Simulation summary

formula  space group  case  method  remark  result  experimental value
La1 Li1 Sr2 Te4  P2/m  -  r2SCAN+SOC  -  valence spin splitting 0.00 meV; valence spin splitting coefficient α 0.00 eV Å; conduction spin splitting 0.00 meV; conduction spin splitting coefficient α 0.00 eV Å  -
BAs(100) on BeS(100), coincidence cell 3  -  -  r2SCAN+rVV10 with dielectric-dependent hybrid r2SCAN band edges  this method missed its lab check  valence offset (film less substrate) 3.30 eV; conduction offset (film less substrate) 0.35 eV  -
Ru3WO8  Immm  -  SevenNet-l3i5 (machine-learned potential)  -  lowest optical phonon at the zone centre (negative if imaginary) 96.73 cm⁻¹  -
As1 Bi1 Mn2 O6  Pnma  -  r2SCAN+U  -  electrons per atom (filled shells, Bi 6s) 1.7; band centre from the valence band top (filled shells, Bi 6s) -9.34 eV; electrons per atom (filled shells, Bi 6p) 1.4; band centre from the valence band top (filled shells, Bi 6p) -4.34 eV; electrons per atom (filled shells, Mn 3d) 5.2; band centre from the valence band top (filled shells, Mn 3d) -2.68 eV  -
In3 Ru1 Sc4  P4/mmm  -  r2SCAN  -  net moment 0.0 μB per atom  -
Lu2Ti0.5Sn1.5O7  Fd-3m  random-alloy phase  r2SCAN  -  mixing energy 4.1 meV/atom; interaction parameter 0.121 eV per shared site; density 8.24 g/cm³; volume above Vegard's law 0.1 %  -
NiV2O6  P-1  (110) surface  r2SCAN+U+rVV10  -  surface energy 0.8 J/m²  -
Ni3AgSn3  Cm  -  r2SCAN  -  lattice constant a 12.13 Å; lattice constant b 4.110 Å; lattice constant c 5.063 Å; density 8.848 g/cm³; mean distance to the nearest neighbour 2.562 Å; β of the conventional cell 107.8 °  -
HfFe5  P2/m  -  HSE06  -  theoretical band gap 0.0 eV  -
Ta(110)/HfO2(110) (polar orthorhombic hafnia type)  -  -  r2SCAN+rVV10  -  spacing 1.65 Å  -
Hf1 N6 Nb1 Zr4  P3m1  hydrogen-for-nitrogen substitution (site 6 of 6), 1 of 18 replaced  r2SCAN  -  density of states within about 0.4 eV of the Fermi level 0.301 states/eV per atom  -
Ag1 As1 K2  Cmcm  -  r2SCAN and r2SCAN+rVV10  -  static permittivity 10  -
Mn3 O6 Re1  P1  -  r2SCAN+U  -  states at the Fermi level 0.055 per eV per atom  -
Nb5 S12 Ti3  P321  -  r2SCAN  -  density 4.57 g/cm³; energy above competing phases 16 meV/atom; cohesive energy 5.56 eV/atom; states at Fermi level 0.32 per eV per atom  -
α-AgI3O8  -  silver self-interstitial  DD-RSH-CAM  -  transition level above valence band (+1/-1) 3.37 eV; transition level below conduction band (+1/-1) 1.89 eV  -
Ba1 La2 Te3  Immm  -  r2SCAN+rVV10  -  states at Fermi level with spin-orbit coupling 0.52 per eV per atom  -
Cu3 F4 K2 O12 P4  P21/c  -  r2SCAN  -  energy above hull 0.0 meV/atom; cohesive energy 4.76 eV/atom; density 3.43 g/cm³  -
C3S8  P-1  -  HSE06+D3(BJ)  -  volume 20 Å³ per atom  volume = 20.98 Å³/atom (diffraction)
Hf1 K2 Mn1 Se4  P2/m  -  HSE06  -  theoretical band gap 1.4 eV  -
C18H22N2O4  P-1  -  r2SCAN+rVV10  -  electron density of states mass 4.4 m_e; effective density of conduction states at 300 K 2.3e+20 per cm³; distance to the next conduction band 0.31 eV; hole mass 23 m_e; hole density of states mass 14 m_e; effective density of valence states at 300 K 1.3e+21 per cm³  -
Fe1 K1 O2  Pbca  -  r2SCAN+U  -  largest atomic moment 3.68 μB; magnetisation 0.00 T; lead of parallel spins over the best other order -312 meV per magnetic atom  ordered moment = 3.91 μB (for Fe, neutron powder diffraction)
kotulskite (PdTe)  P63/mmc  -  r2SCAN  -  volume 22 Å³ per atom  volume = 21.17 Å³/atom (diffraction)
CuAu-I-type MnPt  -  -  r2SCAN  -  reflectance (450 nm) 65 %; reflectance (550 nm) 66 %; reflectance (633 nm) 67 %; reflectance (650 nm) 67 %  -
Sn(100)/C(111) (diamond type)  -  -  r2SCAN+rVV10  this method failed its lab check  work of separation 0.55 J/m²; work of adhesion (at most twice the metal's surface energy) 0.55 J/m²; contact angle 94 degrees  Sn on C (diamond): work of adhesion = 0.19 J/m² (1273 K, liquid metal, wetting angle)
C8H8Cl2N2  P21/c  -  r2SCAN+rVV10  -  electrons per atom (filled shells, Cl 3p) 5.4; band centre from the valence band top (filled shells, Cl 3p) -1.24 eV  -
Cu1 Ti1 Zr2  P4/mmm  (100) biaxial strain, ε_∥ = +3%, ε_⊥ = 0  r2SCAN  -  theoretical band gap 0.0 eV  -
Co4AlIn2Ge  Pmmm  -  optB86b-vdW  -  net moment 0.2 μB per atom  -
As3 La1 V1  Pbcm  -  r2SCAN  -  energy of formation -0.9 eV per atom  -
Y2S6O21  P-1  -  r2SCAN  -  mean electron mass 4.00 electron masses  -
Pd4 Pt1 Sc1  Cmmm  -  r2SCAN  -  states at Fermi level with spin-orbit coupling 0.89 per eV per atom  -
tetragonal rutile SnO2  -  lanthanum-for-tin substitution  HSE06  further charges may be stable  zero phonon line (electron capture at charge 0) 2.22 eV; relaxation energy (electron capture at charge 0) 1.30 eV; mean phonon energy (electron capture at charge 0) 56 meV; lower bound on the Huang Rhys factor (electron capture at charge 0) 23.1; classical barrier to nonradiative capture (electron capture at charge 0) 0.17 eV; emission peak if radiative (electron capture at charge 0) 0.93 eV  -
As5 Cu3 La3 Mg3 P1  P31m  -  PBE0  doubtful: it includes the strain energy of another functional's geometry  energy of mixing from MgLaCuP2 and MgLaCuAs2 in the P3m1 structure 4.219 meV/atom  -